DFT results

* monoclinic Au2Cs4HRb (space group C2/m): r2SCAN convex hull distance ΔE_hull 49 meV atom⁻¹, atomization energy per atom 1.79 eV/atom, Fermi-level density of states 0.56 per eV per atom, bare Sommerfeld coefficient 10.56 mJ/(mol K²), ρ_calc 4.17 g cm⁻³, SOC-corrected formation energy -0.183 eV/atom
* TaRhPt2 (space group P4/mmm): PBEsol+DMFT Sommerfeld constant 1.648 mJ/(mol K²)
* ZnNi3O7 (space group R-3): r2SCAN+U heat capacity at constant volume (50 K) 16 J/(mol K), heat capacity at constant volume (100 K) 52 J/(mol K), heat capacity at constant volume (200 K) 130 J/(mol K), heat capacity at constant volume (298 K) 185 J/(mol K), heat capacity at constant volume (600 K) 246 J/(mol K), heat capacity at constant volume (1000 K) 264 J/(mol K)
* trigonal Fe2O9Sr3Ti (space group P-3m1): r2SCAN+U convex hull distance ΔE_hull 14 meV atom⁻¹, Fermi-level density of states 0.07 per eV per atom, bare Sommerfeld coefficient 2.6 mJ/(mol K²), ρ_calc 5.41 g cm⁻³
* Y3MgCu2 (space group P4/mmm): r2SCAN convex hull distance ΔE_hull 20 meV atom⁻¹, atomization energy per atom 3.82 eV/atom, Fermi-level density of states 0.62 per eV per atom, bare Sommerfeld coefficient 8.76 mJ/(mol K²), ρ_calc 4.99 g cm⁻³
* PtAg2 (space group P-3m1): r2SCAN, harmonic high-to-low edge ratio of the lowest-lying vibrational band gap at the r2SCAN level (1 if no gap opens) 1, E_ZPE (r2SCAN) 22.0 meV atom⁻¹, S_vib(298 K, r2SCAN) 122.4 J/(mol K)
* trigonal AlCo8Nb3 (space group P3m1): r2SCAN convex hull distance ΔE_hull 81 meV atom⁻¹, atomization energy per atom 5.17 eV/atom, Fermi-level density of states 1.09 per eV per atom, bare Sommerfeld coefficient 30.8 mJ/(mol K²), ρ_calc 8.42 g cm⁻³
* Ir2TaIn (space group P4/mmm): r2SCAN convex hull distance ΔE_hull 79 meV atom⁻¹, atomization energy per atom 6.63 eV/atom, Fermi-level density of states 0.51 per eV per atom, bare Sommerfeld coefficient 4.80 mJ/(mol K²), ρ_calc 17.27 g cm⁻³, SOC-corrected formation energy -0.468 eV/atom
* orthorhombic Ni5Pb (space group Cmmm): PBEsol+DMFT Sommerfeld constant 34.206 mJ/(mol K²)
* orthorhombic CaH2: r2SCAN, harmonic high-to-low edge ratio of the lowest-lying vibrational band gap at the r2SCAN level (1 if no gap opens) 2.16, E_ZPE (r2SCAN) 120.4 meV atom⁻¹, S_vib(298 K, r2SCAN) 35.4 J/(mol K) [measured: standard entropy 41.4 J/(mol K) (298.15 K, assessed standard value)]
* trigonal BeCuP2Sc (space group P3m1): r2SCAN convex hull distance ΔE_hull 0.0 meV atom⁻¹, atomization energy per atom 4.55 eV/atom, Fermi-level density of states 0.05 per eV per atom, bare Sommerfeld coefficient 0.60 mJ/(mol K²), ρ_calc 3.99 g cm⁻³
* tetragonal Ca2Ge2Rh (space group P4/mbm): r2SCAN convex hull distance ΔE_hull 92 meV atom⁻¹, atomization energy per atom 4.18 eV/atom, Fermi-level density of states 0.35 per eV per atom, bare Sommerfeld coefficient 4.10 mJ/(mol K²), ρ_calc 5.31 g cm⁻³
* orthorhombic Al2LaPdZn (space group Imm2): r2SCAN convex hull distance ΔE_hull 82 meV atom⁻¹, atomization energy per atom 3.97 eV/atom, Fermi-level density of states 0.55 per eV per atom, bare Sommerfeld coefficient 6.50 mJ/(mol K²), ρ_calc 5.99 g cm⁻³
* monoclinic Ca2MgZn2 (space group C2/c): r2SCAN convex hull distance ΔE_hull 9 meV atom⁻¹, atomization energy per atom 1.99 eV/atom, Fermi-level density of states 0.62 per eV per atom, bare Sommerfeld coefficient 7.25 mJ/(mol K²), ρ_calc 3.11 g cm⁻³
* orthorhombic NiOZr3 (space group Cmcm), +1.5% (010) biaxial strain, out-of-plane dimension fixed: PBEsol+DMFT Sommerfeld constant 9.210 mJ/(mol K²)
* orthorhombic Fe3P2Pd (space group Pmc2_1): r2SCAN convex hull distance ΔE_hull 52 meV atom⁻¹, atomization energy per atom 4.47 eV/atom, Fermi-level density of states 0.25 per eV per atom, bare Sommerfeld coefficient 3.54 mJ/(mol K²), ρ_calc 7.84 g cm⁻³
* tetragonal SSbY (space group I4/mmm): r2SCAN convex hull distance ΔE_hull 60 meV atom⁻¹, atomization energy per atom 4.80 eV/atom, Fermi-level density of states 0.08 per eV per atom, bare Sommerfeld coefficient 0.60 mJ/(mol K²), ρ_calc 5.61 g cm⁻³, SOC-corrected formation energy -1.589 eV/atom
* Sr2Co12P7 (space group P-6): r2SCAN convex hull distance ΔE_hull 66 meV atom⁻¹, atomization energy per atom 4.53 eV/atom, Fermi-level density of states 0.25 per eV per atom, bare Sommerfeld coefficient 12.4 mJ/(mol K²), ρ_calc 7.05 g cm⁻³
* melt-quenched amorphous lanthanum titanium zirconium hafnium oxide (La0.49Ti0.23Zr0.16Hf0.12O1.755): r2SCAN+rVV10 (remark: a learned potential made the glass) S_vib at T = 300 K 2.66 k_B per atom, phonon zero-point energy 61.2 meV atom⁻¹
* cubic RuTe2: r2SCAN phonon entropy at 50 K 7.2 J/(mol K), phonon entropy at 100 K 30.0 J/(mol K), phonon entropy at 200 K 70.5 J/(mol K), phonon entropy at 298 K 97.8 J/(mol K), phonon entropy at 600 K 148.8 J/(mol K), phonon entropy at 1000 K 186.6 J/(mol K) [measured: standard entropy 94.95 J/(mol K) (powder, 298.15 K, adiabatic calorimetry)]
* orthorhombic NiSi (space group Pmmn), double counting: fixed, bands: r2scan, kelvin: 600: r2SCAN+DMFT at 600 K with a fixed double counting minimum of the magnetic-ion character at the VBM and at the CBM (DMFT, 0 if gapless or if the gap is set by a wide band) 0.00 %, electronic heat capacity coefficient by DMFT 1.2 mJ/(mol K²) [measured: NiSi (Pnma): Sommerfeld coefficient 1.73 mJ/(mol K²)]
* hexagonal BPd4Sr (space group P6/mmm): r2SCAN convex hull distance ΔE_hull 7 meV atom⁻¹, atomization energy per atom 4.61 eV/atom, Fermi-level density of states 0.30 per eV per atom, bare Sommerfeld coefficient 4.20 mJ/(mol K²), ρ_calc 8.71 g cm⁻³
* NbFe3 (space group Pm-3m): PBEsol+DMFT Sommerfeld constant 36.524 mJ/(mol K²)
* VCr2Ga (space group Ama2): r2SCAN convex hull distance ΔE_hull 59 meV atom⁻¹, atomization energy per atom 3.71 eV/atom, Fermi-level density of states 0.52 per eV per atom, bare Sommerfeld coefficient 4.88 mJ/(mol K²), ρ_calc 6.64 g cm⁻³